Computed values

Formula, Space group, System, Theory, Cell volume per atom [Å³/atom], measured
Li2MgCd3, Cmmm, -, r2SCAN, 19, -
Ra3Au, P6_322, -, r2SCAN, 59, -
NaYS2, R-3m, 0.5 GPa, SCAN, 22, "NaYS2 (R-3m) at ambient pressure: volume 22.49 Å³/atom (302 K, diffraction)"
CeZrRe4, P63mc, -, PBE, 18, -
TlBa3InO5Cl2, I4mm, -, r2SCAN, 20, -
Cu5Ga3S7, Cm, -, r2SCAN, 18, -
Ba3Mg2ZnB3O9F3, R3, -, LDA+U, 13, -
NiCu3, Pmmm, -, SevenNet-l3i5 (machine-learned potential), 11, -
Zr2RuFeSe2, R3m, -, PET-OMat-S (machine-learned potential), 18, -
CsK4CuSb2, R-3m, no spin, r2SCAN+rVV10, 36, -
fcc Ca, Fm-3m, +1% biaxial strain in the (111) plane, PBEsol, 41, unstrained Ca (Fm-3m): volume 43.34 Å³/atom (diffraction)
D019 Ni3Sn, -, -, LDA, 12, volume 12.89 Å³/atom (diffraction)